Calculated properties

formula & measured & theory & S_vib(50 K) [J/(mol K)] & S_vib(100 K) [J/(mol K)] & S_vib(200 K) [J/(mol K)] & S_vib(298 K) [J/(mol K)] & S_vib(600 K) [J/(mol K)] & S_vib(1000 K) [J/(mol K)] \\
\hline
ε-bismuth oxide (Bi2O3) & Bi2O3 (P21/c): standard entropy 152 J/(mol K) (298.15 K, evaluated compilation) & r2SCAN meta-GGA & 23.5 & 55.0 & 105.5 & 144.5 & 223.0 & 284.5 \\